In the laboratory, CoAs3 (Im-3, 32 atoms per cell) shows a unit cell volume of 552.2 Å³.
According to lab measurements, NiH6Au2C4N6 (C2/c, 76 atoms per cell, 90 K, diffraction) has a unit cell volume of 1065 Å³.
According to lab measurements, K4SrU3O12 (B-site ordered perovskite, Im-3m, Z = 2) has a unit cell volume of 632.1 Å³.
In the laboratory, WB (Cmcm, 8 atoms per cell) shows a unit cell volume of 81.26 Å³.
In the laboratory, C19H16N2O4 (P1, 41 atoms per cell, 298 K, diffraction) shows a unit cell volume of 388.8 Å³.
According to lab measurements, TiCo2 (MgCu2 type (C15), Fd-3m, Z = 8) has a unit cell volume of 299.4 Å³.
According to lab measurements, KAlO2 (cubic, C9 type, Fd-3m, Z = 8) has a unit cell volume of 474.6 Å³.
According to lab measurements, Xe (fcc, Fm-3m, 4 atoms per cell, below -111.76 C) has a unit cell volume of 256 Å³.